First-principles data

- rock-salt lithium chloride (LiCl) (Fm3̄m): PBEsol average linear thermal expansion coefficient at 300 K 40.79 ×10⁻⁶ K⁻¹, Grüneisen parameter at 300 K 1.847, C_P(T = 300 K) 48.96 J/(mol K), standard entropy at 298.15 K 57.46 J/(mol K); vs measured: linear thermal expansion coefficient 44 10⁻⁶/K, Grüneisen parameter 1.82, heat capacity 12 cal/(mol K) (298 K), standard entropy 59.3 J/(mol K) (298.15 K, evaluated compilation)